Pb$_{2}$In$_{2}$STe$_{4}$ in R3m
functional: r²SCAN+rVV10
remark: without LO-TO splitting
highest zone-center phonon: 212 cm⁻¹

wurtzite beryllium oxide in P6$_{3}$mc, +2.25% shear, axes [1$\bar{1}$00] and [11$\bar{2}$0]
functional: GGA-PBEsol
remark: without LO-TO splitting
highest zone-center phonon: 872 cm⁻¹
experimental value: unstrained BeO (bromellite, P63mc): highest zone-centre phonon = 1097 cm⁻¹ (Raman)

Ca$_{3}$Cd$_{2}$As$_{4}$ in C2/m
functional: PET-OMat-S (machine-learned potential)
remark: without LO-TO splitting
highest zone-center phonon: 205 cm⁻¹

MgZnK$_{2}$F$_{6}$ in Fm$\bar{3}$m, in the unit cell of MgZnTl$_{2}$F$_{6}$
functional: PET-MAD-S 1.6 (machine-learned potential)
remark: without LO-TO splitting
highest zone-center phonon: 477 cm⁻¹

dimanganese nitride in P6$_{3}$/mmc, +3.6% equibiaxial strain in (0001)
functional: MACE-MPA-0 (machine-learned potential)
remark: without LO-TO splitting
highest zone-center phonon: 409 cm⁻¹

MnGa$_{2}$TeS$_{3}$ in P1
functional: r²SCAN
remark: without LO-TO splitting
highest zone-center phonon: 342 cm⁻¹

CaSn$_{2}$Bi$_{2}$ in R$\bar{3}$m
functional: PET-OMAD-S (machine-learned potential)
remark: without LO-TO splitting
highest zone-center phonon: 142 cm⁻¹

LuScZnIn in I4/mmm, -1.5% equibiaxial strain in (110)
functional: PET-MAD-S 1.6 (machine-learned potential)
remark: without LO-TO splitting
highest zone-center phonon: 198 cm⁻¹

ZrNb$_{3}$CN$_{3}$ in Amm2
functional: PET-OMAD-S (machine-learned potential)
remark: without LO-TO splitting
highest zone-center phonon: 706 cm⁻¹

CdBeSe$_{2}$ in Pna2$_{1}$
functional: r²SCAN
remark: without LO-TO splitting
highest zone-center phonon: 500 cm⁻¹

C$_{6}$H$_{9}$FO$_{4}$ in P2$_{1}$2$_{1}$2$_{1}$, at a pressure of 6 GPa
functional: rVV10
remark: without LO-TO splitting
highest zone-center phonon: 3243 cm⁻¹

ThIr$_{2}$ in Fd$\bar{3}$m
functional: r²SCAN
remark: has imaginary modes; without LO-TO splitting
highest zone-center phonon: 206 cm⁻¹

Rb2ThAu2Te4 in C2/m
functional: r²SCAN
remark: without LO-TO splitting
highest zone-center phonon: 151 cm⁻¹

Ba4PtO6 in R-3c
functional: r²SCAN
remark: without LO-TO splitting
highest zone-center phonon: 513 cm⁻¹

Cs$_{3}$W$_{2}$Cl$_{9}$ in P6$_{3}$/mmc
functional: r²SCAN+U+rVV10
remark: without LO-TO splitting
highest zone-center phonon: 326 cm⁻¹

CaCu2O4 in Pmna
functional: r²SCAN
remark: without LO-TO splitting
highest zone-center phonon: 708 cm⁻¹

bismuth oxysulfide in P$\bar{3}$m1
functional: PET-OMat-S (machine-learned potential)
remark: without LO-TO splitting
highest zone-center phonon: 377 cm⁻¹

Hg3Zn2S5 in I-4m2
functional: MACE-MPA-0 (machine-learned potential)
remark: without LO-TO splitting
highest zone-center phonon: 276 cm⁻¹

CaMoO3 in Pnma
functional: r²SCAN+U
remark: without LO-TO splitting
highest zone-center phonon: 782 cm⁻¹

BeCdZn2S4 in R3m, -1.5% biaxial strain in the (0001) plane
functional: GGA-PBEsol
remark: without LO-TO splitting
highest zone-center phonon: 601 cm⁻¹

LaZrSbO$_{6}$ in P312
functional: r²SCAN
remark: without LO-TO splitting
highest zone-center phonon: 658 cm⁻¹

CsRb$_{2}$As in Fm$\bar{3}$m
functional: GGA-PBEsol
remark: without LO-TO splitting
highest zone-center phonon: 86 cm⁻¹

AgCuAl$_{2}$Te$_{4}$ in I$\bar{4}$
functional: r²SCAN+rVV10
remark: without LO-TO splitting
highest zone-center phonon: 325 cm⁻¹

Ba2Ca2PBiS in I4mm
functional: MACE-MPA-0+D3(BJ) (machine-learned potential)
remark: without LO-TO splitting
highest zone-center phonon: 382 cm⁻¹

rocksalt calcium oxide, +3% axial strain in the [110] direction
functional: rigid-ion Morse (force field)
remark: without LO-TO splitting
highest zone-center phonon: 403 cm⁻¹
experimental value: unstrained CaO (Fm-3m): highest zone-centre phonon = 295 cm⁻¹ (infrared dielectric response)

YNbSe$_{4}$ in I4$_{1}$/a
functional: r²SCAN
remark: without LO-TO splitting
highest zone-center phonon: 298 cm⁻¹

Pr$_{2}$TiO$_{5}$ in Pnma
functional: r²SCAN
remark: without LO-TO splitting
highest zone-center phonon: 842 cm⁻¹

Zr$_{3}$Ti$_{3}$Ge$_{2}$As in P$\bar{6}$2m, +2% equibiaxial strain in (0001)
functional: r²SCAN
remark: without LO-TO splitting
highest zone-center phonon: 301 cm⁻¹

Na$_{4}$Li$_{5}$(BO$_{3}$)$_{3}$ in C2/c
functional: r²SCAN
remark: without LO-TO splitting
highest zone-center phonon: 1345 cm⁻¹

Ga$_{5}$AlN$_{4}$As$_{2}$ in P3m1
functional: r²SCAN
remark: without LO-TO splitting
highest zone-center phonon: 640 cm⁻¹

Cu$_{2}$GeS$_{2}$Se in Imm2, +1% biaxial strain parallel to (001), zero out-of-plane strain
functional: MACE-MPA-0 (machine-learned potential)
remark: without LO-TO splitting
highest zone-center phonon: 316 cm⁻¹

AlSn$_{3}$C$_{3}$N in Pm
functional: HSE
remark: without LO-TO splitting
highest zone-center phonon: 726 cm⁻¹